Simulation summary

[HSE] Mn₆GePo₄ (P4/n, #85): computed Eg = 0.81 eV
[r²SCAN] La₂Ir₄GaSn₃ (P4̄m2, #115): volume per atom = 21.2 Å^3/atom
[MACE-MPA-0 (machine-learned potential)] K₂BC₃N₃ (Fdd2, #43), substitutional O on the N site (5-fold site), 1 in every 12 substituted (remark: doubtful: it relaxed to a cell whose proportions differ from the given one's by over 8%): energy of substitution = -1.05 eV
[TM] BaPtBiO6 (P-31m) (remark: doubtful: it includes the strain energy of another functional's geometry): E − E(P312 ordering) = 18.14 meV per atom
[r²SCAN] AgInO(SO₄) (C2/c, #15): occupation n_4d per Ag atom = 9.9, centre of gravity of the occupied Ag 4d states with respect to the top of the valence band = -1.30 eV, occupation n_5s per In atom = 0.6, centre of gravity of the occupied In 5s states with respect to the top of the valence band = -5.94 eV, occupation n_5p per In atom = 0.7, centre of gravity of the occupied In 5p states with respect to the top of the valence band = -5.37 eV
[r2SCAN+rVV10 with HSE06 band edges] Ir(111) on YVO4(110) (zircon structure): n-type barrier height = 0.72 eV
[r2SCAN+rVV10] amorphous Sn–Ga–Zn–O (25.4 at.% Sn, 5.7 at.% Ga, 4.7 at.% Zn and 64.2 at.% O) (remark: a learned potential made the glass): mean Born effective charge of gallium = 3.02 e, mean Born effective charge of oxygen = -2.05 e, mean Born effective charge of tin = 4.06 e, mean Born effective charge of zinc = 2.25 e
[r²SCAN] Ag₅Zn₂ (C2/c, #15): ρλ along the worst axis = 15.2 ×10⁻¹⁶ Ω m²
[vdW-DF2] C40 titanium disilicide (112̄0), 3.9 Å slab: WF = 3.76 eV; vs observed: TiSi2 (Fddd): work function 4.53 eV (photoemission in ultrahigh vacuum)
[GGA-PBEsol] CrTa₂NbN₄ (R3m, #160) (remark: doubtful: this method may have relaxed the cell to another structure than the given one): magnetization M = 0.03 μ_B/atom
[r2SCAN+U+rVV10] InV(BF₄)F₂ (P1, #1): C24 = -0.2 GPa, C25 = 0.4 GPa, C26 = -5.8 GPa, C34 = 1.5 GPa, C35 = -1.5 GPa, C36 = 0.8 GPa
[HSE06 with spin–orbit coupling] ordered Mg₀.₆Hg₀.₄Se (I4̄m2, #119): intrinsic σ/τ along the a axis at 900 K = 0.0014 ×10¹⁸ per Ω m s, c-axis electrical conductivity per relaxation time σ/τ of the undoped material at 900 K = 0.00079 ×10¹⁸ per Ω m s
[PET-OMAD-S (machine-learned potential)] CrB-type vanadium monoboride, ε_[010] = -3%, uniaxial: energy relative to the unstrained structure = 14.60 meV per atom, uniaxial stress (tension positive) = -18.33 GPa
[r2SCAN+rVV10] rock salt tin(II) telluride (Fm3̄m, #225): luminous transmittance in daylight (200 nm film) = 0.00 %, plasmonic figure of merit −ε′/ε″ at 555 nm = 0.82, power reflection coefficient at 555 nm = 73 %, difference in %R between polarizations (λ = 555 nm) = 0 points
[r²SCAN] Sr₂NiAuIn₄ (Amm2, #38): reflectivity for light of wavelength 450 nm = 56 %, reflectivity for light of wavelength 550 nm = 57 %, reflectivity for light of wavelength 633 nm = 53 %, reflectivity for light of wavelength 650 nm = 52 %
[GGA-PBEsol] γ-CuTi-type TiAg, substitutional In on the Ti site, 1 in every 16 substituted: energy of substitution = 0.19 eV
[r2SCAN+rVV10 with HSE06 band edges] cubic Xe(111) grown on orthorhombic CdP₂(100): valence band offset (Xe relative to CdP₂) = -3.14 eV, conduction band offset (Xe relative to CdP₂) = 1.71 eV
[r²SCAN] La₂CuPtO₆ (P2₁/m, #11): K0 = 159 GPa
[r²SCAN] SrPtIn₅ (P4/mmm, #123): occupation n_5d per Pt atom = 9.0, occupied Pt 5d band centre relative to EF = -3.65 eV, occupation n_5s per In atom = 1.2, occupied In 5s band centre relative to EF = -5.41 eV, occupation n_5p per In atom = 2.0, occupied In 5p band centre relative to EF = -3.06 eV
[r²SCAN] Mn₂Ni₃IrGa₂ (P4̄m2, #115): volume dependence of the magnetic moment, ∂ln m/∂ln V = 0.59, hydrostatic bulk modulus = 179 GPa
[r²SCAN] EuGe3 (P63/mmc): Eu root mean square displacement (1D RMSD) at 0 K = 0.041 Å, Ge root mean square displacement (1D RMSD) at 0 K = 0.047 Å
[PBE0] ZnO (zinc(II) oxide), complex of substitutional N on the O site and substitutional Ag on the Zn site: binding energy Eb (Ag_Zn[0] + N_O[2+] → (Ag_Zn–N_O)[2+], energy released on pairing) = 2.10 eV, binding energy Eb (Ag_Zn[0] + N_O[0] → (Ag_Zn–N_O)[0], energy released on pairing) = 0.87 eV, binding energy Eb (Ag_Zn[1−] + N_O[0] → (Ag_Zn–N_O)[1−], energy released on pairing) = 0.73 eV
[r²SCAN] Sc₄FeAl₃ (P4/mmm, #123): μ_Fe = 2.25 Bohr magnetons
[r²SCAN] Pt₂Cu₅ (C2/m, #12): ε2 at 0.5 eV excluding the intraband (Drude) term = 78, ε2 at 0.75 eV excluding the intraband (Drude) term = 39, ε2 at 1 eV excluding the intraband (Drude) term = 32, ε2 at 1.25 eV excluding the intraband (Drude) term = 31, ε2 at 1.5 eV excluding the intraband (Drude) term = 26, ε2 at 2 eV excluding the intraband (Drude) term = 18
[r²SCAN] Sc₂SnO₂ (I4/mmm, #139): power reflection coefficient at 589 nm = 23.02 %, n at 589 nm = 1.982, imaginary refractive index (589 nm) = 1.186, n at 193 nm = 1.400, imaginary refractive index (193 nm) = 1.305
[r2SCAN+rVV10] C₁₂H₉ClN₂O₄ (P1̄, #2): C11 = 30.6 GPa, C12 = 11.9 GPa, C13 = 12.7 GPa, C22 = 18.1 GPa, C23 = 12.4 GPa, C33 = 29.6 GPa
[r2SCAN+rVV10] Ga₂S₃ (gallium sesquisulfide) (Cm, #8), calculated at 300 K: median speed of heat-carrying phonons along the highest-κ direction = 2.1 km/s, median lifetime of heat-carrying phonons along the direction of highest thermal conductivity = 18 ps
[r2SCAN with spin–orbit coupling] Sr₃P₄ (Fdd2, #43) (remark: The undoped crystal's own electrons and holes change the coefficient by 10 μV/K or more up to 10¹⁸ per cm³ at 900 K, and the second set's often at heavier doping and lower temperature too. Those values hang on the gap, and on giving electrons and holes the same relaxation time. r2SCAN usually makes a gap too narrow. HSE06 gives these bands a gap of 1.49 eV): σ/τ at zero doping and T = 600 K = 0.00028 ×10¹⁸ per Ω m s, σ/τ at zero doping and T = 900 K = 0.017 ×10¹⁸ per Ω m s
[r²SCAN] Na₂TiSnF₈ (Cmmm, #65): average net Bader charge per Na atom = 0.91 e, average net Bader charge per Ti atom = 2.53 e, average net Bader charge per Sn atom = 1.69 e, average net Bader charge per F atom = -0.76 e
[r2SCAN+rVV10] KLiTeCl₆ (P312, #149): ΔHf = -1.43 eV/atom
[r²SCAN] Ta4AlSiC2 (P-6m2): density of states at the Fermi level = 0.28 per eV per atom
[HSE] BaIn₂UBr₈ (P2/m, #10): largest unsigned sphere-projected magnetic moment among uranium sites = 1.94 Bohr magnetons